Computed values

When AlHf3S6 in I41/amd is calculated with r2SCAN+rVV10, the ΔHf is -1.6 eV/atom.
Experimentally, RhO2 (P42/mnm) has a formation enthalpy of -244.9 kJ/mol (powder, 298.15 K, solid-state EMF cell). We ran r2SCAN meta-GGA on rutile RhO2 and found that its ΔHf is -1.0 eV/atom.